The first ionization energy of V is 6.75 eV.

Cr has a first ionization energy of 6.77 eV.

The measured first ionization energy of Mn is 7.43 eV.

The first ionization energy of the Fe atom is 7.90 eV.

Co's first ionization energy is 7.88 eV.

What is the first ionization energy of Ni? It is 7.64 eV.